DFT results

## NdMn2Si2 (I4/mmm)
DFT-r2SCAN results
bulk modulus K: 91 GPa

## FeGe2 (I4/mcm)
DFT-r2SCAN results
bulk modulus K: 117 GPa

## orthorhombic Bi4Ra3Li4 (Immm, orthorhombic)
r²SCAN+rVV10 results
bulk modulus K: 30 GPa

## monoclinic MoZrTi2C4 (C2/m, monoclinic)
PET-OMat-S (machine-learned potential) results
bulk modulus K: 258 GPa

## SrTiGe2O7 (C2)
DFT-r2SCAN results
bulk modulus K: 121 GPa

## cubic AlPtMnTi (F-43m, cubic)
DFT-r2SCAN results
bulk modulus K: 208 GPa

## monoclinic VFe3Zn2O8 (C2/m, monoclinic)
r²SCAN+U results
bulk modulus K: 185 GPa

## hexagonal ordered Al0.25Ga0.75OF (P-6m2, hexagonal)
vdW-DF2 results
bulk modulus K: 141 GPa

## rock-salt CsH
RPBE results
bulk modulus K: 7 GPa
experimental value: bulk modulus = 8 GPa (powder, high-pressure X-ray diffraction)

## rhombohedral ordered Mg0.4Zn0.6Se0.2Te0.8 (R3m, rhombohedral)
DFT-PBEsol results
bulk modulus K: 46 GPa

## MnAuZn6 (P4/mmm)
DFT-r2SCAN results
bulk modulus K: 106 GPa

## orthorhombic SiSF2 (Amm2, orthorhombic)
r²SCAN+rVV10 results
bulk modulus K: 20 GPa

## rhombohedral TiCaAs2 (R-3m, rhombohedral)
DFT-r2SCAN results
bulk modulus K: 78 GPa

## monoclinic NiP2O6 (C2/c, monoclinic)
r²SCAN+U results
bulk modulus K: 100 GPa

## K2AgSb (Cmcm)
DFT-r2SCAN results
bulk modulus K: 19 GPa

## Ge-I
B3LYP results
bulk modulus K: 61 GPa
experimental value: bulk modulus = 75 GPa (diamond, 300 K)